Simulation summary

DFT-r2SCAN gives FeCo$_{2}$Ni (space group Cmme) an unscreened plasma frequency of 6.53 eV, a root mean square (RMS) electron velocity on the Fermi surface of 6.01 ×10⁵ m/s, a λ × ρ$_{0}$ of 9.38 ×10⁻¹⁶ Ω m², a minimum plasma frequency of 6.42 eV, a maximum plasma frequency of 6.63 eV and a resistivity scaling figure of merit ρλ for the best axis of 8.68 ×10⁻¹⁶ Ω m².

DFT-r2SCAN gives Ti$_{3}$Nb$_{2}$In (space group P4/mmm) a maximum sphere-projected spin moment of 0.98 μB.

DFT-r2SCAN gives LaCuP (space group P$\bar{6}$m2) a volume-normalized absorption cross section of a small nanosphere in water (400–700 nm) of 14 μm²/μm³ and a volume-normalized absorption cross section of a small nanosphere in water (700–1350 nm) of 4.3 μm²/μm³.

r2SCAN+D3(BJ) predicts that 2H-TaS$_{2}$ (space group P6$_{3}$/mmc) has a volume of 19.3 A^3/atom. When TaS2 (P63/mmc) is measured, the volume is 19.18 Å³/atom (diffraction).

r2SCAN+rVV10 gives Sc$_{4}$AsTe$_{3}$ (space group P6$_{3}$/mmc) a bulk modulus B of 76 GPa.

r2SCAN+rVV10 predicts that BaMg$_{2}$Sb$_{2}$ (space group Pnma) has a distance to the convex hull of 40 meV atom⁻¹, a cohesive energy of 3.21 eV atom⁻¹, a theoretical density of 4.55 g/cm^3 and a formation energy with SOC of -0.918 eV atom⁻¹. When BaMg2Sb2 (Al2CaSi2 type, P-3m1) is measured, the density is 4.47 g/cm³ (X-ray density).

r2SCAN shifted to the HSE06 gap predicts that Li$_{2}$UZrO$_{6}$ (space group R3) has an index of refraction at 589 nm for light polarized perpendicular to the c-axis of 2.13 and a real part of the refractive index for E ∥ c at 589 nm of 2.15.

DFT-PBEsol gives TaW$_{2}$Mo$_{8}$ (space group C2/m) a lowest q = 0 optical phonon frequency ν$_{opt}$ (minus sign if imaginary) of 132.4 cm^-1.

r2SCAN+U predicts that Ba2MnSnO6 (space group Fm-3m) has a magnitude of the O quadrupole coupling constant of 7.90 MHz and a highest ν$_{NQR}$(O) of 2.37 MHz.

DFT-r2SCAN predicts that CaPdAs (space group Pnma) has an electron band mass of 0.52 mₑ.

DFT-r2SCAN predicts that K$_{2}$Np$_{3}$TiO$_{12}$ (space group R$\bar{3}$m) has a distance to the convex hull of 71 meV atom⁻¹, a cohesive energy of 5.89 eV atom⁻¹, a theoretical density of 5.54 g/cm^3 and a formation energy with SOC of -2.962 eV atom⁻¹.

r2SCAN+U predicts that NaPuO(PO$_{4}$) (space group C2/c) has a calculated smallest direct band-gap energy E$_{g}$,dir of 1.43 eV and a calculated fundamental gap including spin–orbit effects of 1.51 eV.

DFT-r2SCAN predicts that BaAg$_{10}$In$_{2}$ (space group Fmmm) has an average QTAIM charge of Ba of 1.29 e, an average QTAIM charge of Ag of -0.17 e and an average QTAIM charge of In of 0.19 e.

HSE06 + SOC gives conduction electrons in B1 BaO a Seebeck coefficient at 900 K and a carrier concentration of 1e+18 cm⁻³ of -655 μV/K, a Seebeck coefficient at 900 K and a carrier concentration of 1e+19 cm⁻³ of -457 μV/K, a Seebeck coefficient at 900 K and a carrier concentration of 1e+20 cm⁻³ of -263 μV/K and a Seebeck coefficient at 900 K and a carrier concentration of 1e+21 cm⁻³ of -98 μV/K.

r2SCAN+rVV10 shifted to the HSE06 gap predicts that AgAlBr$_{4}$ (space group P$\bar{4}$2c) has an optical absorption edge at 1 μm⁻¹ (direct transitions only) of 4.59 eV, a calculated E$_{onset}$ − E$_{g}$ of 0.22 eV, an optical absorption edge at 10 μm⁻¹ (direct transitions only) of 5.56 eV, an α at 589 nm (direct transitions only) of 0.00 per μm and an ideal solar cell efficiency for a 0.5 μm thick absorber with direct absorption only of 0.0 %.

SCAN predicts that LaYMn$_{2}$Rh$_{2}$P$_{4}$ (space group C222) has an electronic DOS in a window of about ±0.2 eV centered on the Fermi energy of 0.405 states/eV per atom.

PET-OMat-S (machine-learned potential) gives Y$_{3}$PS$_{2}$ (space group P$\bar{3}$m1) a G$_{Hill}$ of 47.67 GPa, an E$_{VRH}$ of 121.1 GPa, an elastic constant C$_{11}$ of 149.7 GPa, an elastic constant C$_{12}$ of 47.35 GPa, an elastic constant C$_{13}$ of 67.35 GPa and an elastic constant C$_{33}$ of 125.7 GPa.

r2SCAN+U gives alpha-NaMnO$_{2}$ a vibrational free energy at 50 K of 63 meV atom⁻¹, a vibrational free energy at 100 K of 61 meV atom⁻¹, a vibrational free energy at 200 K of 54 meV atom⁻¹, a vibrational free energy at 298 K of 38 meV atom⁻¹, a vibrational free energy at 600 K of -47 meV atom⁻¹ and a vibrational free energy at 1000 K of -216 meV atom⁻¹.

DFT-r2SCAN predicts that the (100) surface of ScFeSi (space group Pnma) (ending in Sc over Fe) has an out-of-plane displacement of outer scandium atoms (positive away from the slab centre) of -0.23 Å.

r2SCAN+rVV10 predicts that amorphous Hf57Al43 oxynitride with 18% N (remark: a learned potential made the glass) has a specific heat capacity in the harmonic approximation at 500 K of 0.410 J/(g K) and a specific heat capacity in the harmonic approximation at 600 K of 0.427 J/(g K).

DFT-HSE06 predicts that ZrPdPtTl (space group F$\bar{4}$3m) has a calculated E$_{g}$ of 0.00 eV.

r2SCAN+U+rVV10 gives beta-TiBr$_{3}$ (space group P6$_{3}$/mcm) (at 600 K) a phonon thermal conductivity of 1.6 W/m-K, a κ$_{L}$ (isotopically pure) of 1.6 W/m-K, a κ$_{L}$ at 100 nm grain size of 1.4 W/m-K, a lattice contribution to the thermal diffusivity of 1.1 mm²/s, a constant-volume volumetric heat capacity ρc_v of 1.41 MJ/(m³ K) and an anharmonic phonon linewidth as a percentage of phonon frequency (weighted by heat capacity) of 6.7.

r2SCAN+rVV10 predicts that BaSb$_{2}$O$_{4}$ (space group C2/m) has a high-frequency edge of the phonon DOS of 740 cm^-1, a frequency of the highest longitudinal optical (LO) mode at the Γ point of 740 cm^-1, an average phonon frequency of 281 cm^-1, a Debye temp. (from avg. phonon frequency) of 540 K, a largest phonon band gap of 52 cm^-1 and a phonon zero-point energy E$_{ZP}$ of 52.3 meV atom⁻¹.

HISS gives Nb$_{5}$C$_{2}$N$_{3}$ (space group P$\bar{6}$m2) an electronic DOS in a window of about ±0.2 eV centered on the Fermi energy of 0.312 states/eV per atom.

DFT-PBEsol predicts that ReFe (space group C2/m) has a volume of 12.3 A^3/atom.

DFT-r2SCAN gives Ag2Nb4O11 (space group Cc) (remark: signs depend on the cell's orientation) a SHG tensor component d$_{33}$ of -19.6 pm/V, a SHG tensor component d$_{32}$ of -2.68 pm/V, a SHG tensor component d$_{12}$ of -2.34 pm/V, a SHG tensor component d$_{11}$ of -2.20 pm/V, a SHG tensor component d$_{31}$ of -1.71 pm/V and a SHG tensor component d$_{13}$ of -1.35 pm/V.

DFT-PBEsol gives Hf$_{3}$Co$_{4}$Al (space group R$\bar{3}$m) (on the lattice of Hf3Ru4Al) a net spin moment of 0.37 Bohr magnetons per atom.

DFT-HSE06 predicts that LiBeN (space group P2$_{1}$/c) has a calculated E$_{g}$ of 4.02 eV.

r2SCAN with HSE06 band edges predicts that Sb3Hf on amorphous ZrO2 (remark: a learned potential made the glass; doubtful) has a hole injection barrier of 3.75 eV.

DFT-r2SCAN gives Zr$_{3}$Cu$_{2}$AuAl$_{3}$ (space group P$\bar{6}$2m) a bulk modulus B of 135 GPa.

DFT-r2SCAN predicts that La$_{2}$Au$_{4}$Sn$_{3}$Ge (space group P$\bar{4}$m2) has a magnitude of the Ge quadrupole coupling constant of 37.9 MHz and a highest ν$_{NQR}$(Ge) of 6.31 MHz.

r2SCAN+rVV10 predicts that tetragonal Fe$_{2}$B(101) on a tetragonal AlGaAs$_{2}$(100) [zincblende (110)] substrate (remark: this method failed a lab check: work of separation) has a work of separation (WoS) of 1.94 J/m^2.